First-principles data

Compound	Symmetry	System	Method	Remark	Result	observed
Ba1 Ge1 S3	P21/c	-	r2SCAN+rVV10	-	E_f -1.35 eV atom⁻¹	-
D019 V3Sn	-	-0.5% biaxial strain in the (0001) plane	GGA-PBEsol	-	atomic volume 15.0 Å3/atom	unstrained V3Sn (P63/mmc): volume 15.99 Å³/atom (diffraction)
As1 Co2 Mn1	Fm-3m	-	r2SCAN meta-GGA	-	partial DOS of Mn 3d states at E_F per eV and Mn atom 0.22; partial DOS of Co 3d states at E_F per eV and Co atom 0.25; partial DOS of As 4s states at E_F per eV and As atom 0.10; partial DOS of As 4p states at E_F per eV and As atom 0.18	-
F12 Th1 Zr2	C2/m	hole transport	HSE06 + spin-orbit coupling	The holes are so heavy that they may hop rather than move in bands, which the calculation assumes	S (300 K, doping 1e+18 cm⁻³) 820 μV/K; S (300 K, doping 1e+19 cm⁻³) 622 μV/K; S (300 K, doping 1e+20 cm⁻³) 424 μV/K; S (300 K, doping 1e+21 cm⁻³) 224 μV/K	-
12R-Cs2NaCrF6	-	(0001) surface, outermost layer a half-occupied layer of Na, subsurface Cs, from the bulk band edges	r2SCAN+U	-	surface EA 0.48 eV	-
Cu2 Se2 Sn1 Te2 Zn1	C2	hole transport	HSE06 + spin-orbit coupling	-	peak τ-scaled power factor σS²/τ at 300 K 5.8 ×10¹⁰ W/(m K² s); peak τ-scaled power factor σS²/τ at 600 K 22 ×10¹⁰ W/(m K² s); peak τ-scaled power factor σS²/τ at 900 K 45 ×10¹⁰ W/(m K² s)	-
BeZnSe2	P3m1	-4.5% uniaxial strain along [0001]	r2SCAN meta-GGA	-	E_strained − E_unstrained 19.35 meV/atom; uniaxial stress (+ tensile, − compressive) -6.822 GPa	-
Nb2PtSe2S4	C2/m	-	r2SCAN+rVV10	-	bandgap calculated with spin–orbit coupling (SOC) 0.00 eV	-
Ca2V2O7	C2/m	La on Ca's site	r2SCAN with HSE06 band edges	further charges may be stable	E_ZPL (hole capture, initial charge 0) 3.61 eV; Franck–Condon relaxation energy on hole trapping by the 0 charge state 0.89 eV; mean phonon energy of the q → q + 1 hole-capture transition with q = 0 91 meV; lower bound to the Huang-Rhys S factor for hole capture at a centre in charge state 0 9.7; classical activation barrier to radiationless hole capture at a centre of charge 0 2.10 eV; photoluminescence peak energy for radiative recombination of a valence-band hole with the defect in charge state 0 2.73 eV	-
Ge1 Ni2 O4	Fd-3m	(Ge_Ni + Ni_Ge) defect complex, charge: 0	r2SCAN+U	-	site-exchange energy for two neighboring atoms 2.69 eV	-
Cu1 Ga1 S4 Sr1 Zn1	P31	substitutional P impurity at the S site	r2SCAN, against HSE06's band edges	-	donor energy level below the bottom of the conduction band 2.60 eV; E_A − E_V 1.05 eV; distance of the deepest charge transition level from the closer band edge 1.05 eV; photon energy at the acceptor emission maximum 1.56 eV; classical capture barrier height in the configuration coordinate diagram 2.36 eV	-
La4N2Se3	C2/c	Br on Se's site, site 8f at 0.12 0.13 0.54, in the growth that favours it most	r2SCAN+rVV10 with HSE06 band edges	further charges may be stable	formation energy at the VBM for charge state +1 -2.26 eV	-
PdSnS	Pca21	-	r2SCAN meta-GGA	-	E_f -0.54 eV atom⁻¹	-
La1 O6 Rh2	P-31m	at 600 K	r2SCAN meta-GGA	-	frequency ω at which the normalized cumulative κ_L reaches 50% 77 cm⁻¹; frequency ω at which the normalized cumulative κ_L reaches 90% 289 cm⁻¹	-
TaPt4Zn3	P4/mmm	-	OFR2	-	density of electronic states g(E) within roughly 0.4 eV on either side of the Fermi level 0.341 states/eV per atom	-
ordered In0.5Ga0.5S0.25Te0.5Se0.25	Pm	-	r2SCAN+rVV10	doubtful: it includes the strain energy of another functional's geometry	In2Ga2SSe3–In2Ga2STe3 mixing energy (Pm endmembers as reference) -3.456 meV/atom	-
KMgP	P4/nmm	-	HSE06 hybrid DFT	-	calculated bandgap 2.58 eV	-
ordered Ga0.75In0.25As0.25Sb0.5P0.25	Pm	-	DFT-LDA	-	lowest optical phonon frequency at Γ (imaginary shown as negative) 48.47 cm⁻¹	-
As2 Cu1 Lu1	P4/nmm	-	r2SCAN meta-GGA	-	theoretical density 8.99 g/cm³; energy above the convex hull of competing phases 2 meV/atom; cohesive energy (E_coh) 4.32 eV atom⁻¹; N(E_F) 0.20 per eV per atom	-
Au1 Pt5	P4/mmm	-	SG4	-	density of electronic states g(E) within roughly 0.2 eV on either side of the Fermi level 1.484 states/eV per atom	-
amorphous Si75N25 at 2.651 g/cm³	-	-	r2SCAN with HSE06's shift	a learned potential made the glass; this method failed a lab check: refractive index	refractive index n at λ = 633 nm 3.815	-
Cu5 In1 Si1	P4/mmm	-	r2SCAN meta-GGA	-	shear modulus μ 41.9 GPa; Young's modulus (Y) 113 GPa; Poisson ratio (ν) 0.35; theoretical density 7.94 g/cm³; bulk modulus B 128 GPa; universal elastic anisotropy (A_U) 0.34	-
ZrSi2	Cmcm	-	r2SCAN meta-GGA	-	average linear coefficient of thermal expansion (CTE) at 100 K 3.8 ppm/K; average linear coefficient of thermal expansion (CTE) at 200 K 7.3 ppm/K; average linear coefficient of thermal expansion (CTE) at 300 K 8.5 ppm/K; average linear coefficient of thermal expansion (CTE) at 400 K 9.1 ppm/K; average linear coefficient of thermal expansion (CTE) at 500 K 9.3 ppm/K; average linear coefficient of thermal expansion (CTE) at 700 K 9.6 ppm/K	linear thermal expansion coefficient 8.6 10⁻⁶/K (rhombic)
Bi1 Hf2 Ir2 Sb1	Pm	-	r2SCAN meta-GGA	-	conduction-band effective mass 0.12 m₀	-
Nb1 Sc6 Zr1	Pmm2	-	GGA-PBEsol	-	atomic volume 22.2 Å3/atom	-
Pb1 S1 Se1 Sn1	Cm	-	GGA-PBEsol	doubtful	ε(0) 84.1	-
Au10ZnAg	C2/m	-	PET-MAD-S 1.6 (machine-learned potential)	-	atomic volume 17.4 Å3/atom	-
CsMgAuS2	Cmme	-	GGA-PBEsol	-	ε(0) 10.8	-
Ca3H5Br	Cmcm	-	r2SCAN meta-GGA	-	energy offset between the first and second valence bands 0.87 eV	-
F4 Mg1 Sr1	Cmc21	electrons in the conduction band	r2SCAN + spin-orbit coupling	-	S (900 K, doping 1e+18 cm⁻³) -564 μV/K; S (900 K, doping 1e+19 cm⁻³) -367 μV/K; S (900 K, doping 1e+20 cm⁻³) -180 μV/K	-
Fm-3m Pt(110) on P-4m2 AlInP2(100) [zincblende (110)]	-	-	r2SCAN+rVV10	this method failed a lab check: work of separation	separation work 3.81 J m⁻²	-
Mn2CuGa4	I4/mmm	-	r2SCAN meta-GGA	-	N(E_F) 0.32 per eV per atom	-